First-principles data

Within r2SCAN meta-GGA, Hf2V3Ga (R-3m) is found to have a ħω_p (intraband, unscreened) of 3.67 eV, an energy of the lowest-lying plasmon of 18.45 eV, a Q_LSP (−ε′/ε″) at 633 nm of 0.08, a solar absorptance of an opaque sample of 42 %, a daylight transmission at 10 nm thickness of 24 % and a mean imaginary part of the interband dielectric function from 800 to 2500 nm of 39.

Zr5NiZn4 (P4/mmm) was studied in r2SCAN meta-GGA, where its rigidity modulus equals 42.8 GPa, its Young's modulus equals 115 GPa, its ν equals 0.34, its theoretical density equals 7.17 g cm⁻³, its bulk modulus (K) equals 117 GPa and its universal anisotropic index equals 0.86.

Within r2SCAN meta-GGA, TiGaB (P-6m2) (-0.5% biaxial strain in the (0001) plane) is found to have an atomic volume of 12.1 Å³ per atom.

Within r2SCAN meta-GGA, Ni2RhTe4 (Imma) is found to have a closest Ni–Te contact distance of 2.46 Å and a closest Rh–Te contact distance of 2.63 Å.

Within r2SCAN meta-GGA, La2Au3InGe4 (P-4m2) is found to have an ε″ (interband, 0.5 eV) of 73, an ε″ (interband, 0.75 eV) of 50, an ε″ (interband, 1 eV) of 35, an ε″ (interband, 1.25 eV) of 25, an ε″ (interband, 1.5 eV) of 25 and an ε″ (interband, 2 eV) of 22.

Within r2SCAN meta-GGA, CuCrHfS4 (Cm) (at a temperature of 300 K) is found to have a frequency ω at which the normalized cumulative κL of 100 nm grains reaches 50% of 47 cm⁻¹ and a frequency ω at which the normalized cumulative κL of 100 nm grains reaches 90% of 145 cm⁻¹.

Within r2SCAN+rVV10 shifted to the HSE06 gap, LaInTe2 (R3m) is found to have a refractive index at 589 nm (E ⊥ c) of 3.80 and a refractive index nc at 589 nm of 4.42.

Within r2SCAN meta-GGA, Sc4RhAgAu2 (R-3m) is found to have an average Bader charge of Sc of 1.61 e, an average Bader charge of Rh of -1.79 e, an average Bader charge of Ag of -1.05 e and an average Bader charge of Au of -1.80 e.

In experiments on PbBr2 (Pnma), the optical gap is 3.97 eV (8 K, polarized reflectance). Within DD-r2SCANH with spin-orbit coupling, orthorhombic PbBr2 (structure relaxed with r2SCAN+rVV10) is found to have a calculated band-gap energy of 3.94 eV.

Within r2SCAN meta-GGA, CaPt(BO3)2 (R-3) is found to have a highest lattice vibrational frequency of 1361 cm⁻¹, a maximum longitudinal phonon frequency at the Gamma point of 1361 cm⁻¹, a mean phonon frequency of 542 cm⁻¹, a Debye temperature θD from the average phonon frequency of 1040 K, a maximum phonon gap of 254 cm⁻¹ and a vibrational zero-point energy of 100.9 meV atom⁻¹.

Within r2SCAN shifted to the HSE06 gap, PbCu2SiS4 (P3221) is found to have a calculated absorption onset energy minus bandgap of 0.30 eV, a direct optical absorption onset E_onset at 10 μm⁻¹ of 3.06 eV, a direct absorption coefficient at 589 nm of 0.00 per μm and an ideal solar cell efficiency η (thickness L = 0.5 μm, direct absorption) of 9.4 %.

Within r2SCAN meta-GGA, the 193Ir Mössbauer spectrum of Lu2RhIr (Fm-3m) is found to have an Ir isomer shift relative to Ir metal of 1.50 mm/s and a quadrupolar splitting for Ir of 0.00 mm/s.